Calculated properties

Crystal; Space group; Case; Functional; Remark; Result; experiment
VFeCoIr; Pmmm; -; r²SCAN with spin–orbit coupling; -; spin magnetization 0.64 T; -
BaMn2P2; I4/mmm; (001) face, top layer half a plane of Ba, then P; r2SCAN; The ionisation energy lies outside the usual range, so it may be wrong; E_surf 0.70 J m⁻²; -
post-perovskite magnesium metagermanate; -; (110) face, 5.4 Å thick; HISS+SOC; -; computed band gap 4.89 eV; bulk MgGeO3 (Pbca): optical gap = 5.68 eV (polycrystal, 295 K, diffuse reflectance)
D022 TaAl3; I4/mmm; -; PBEsol; -; formation energy -0.32 eV atom⁻¹; formation enthalpy = -95.3 kJ/mol (298 K, Knudsen effusion mass spectrometry)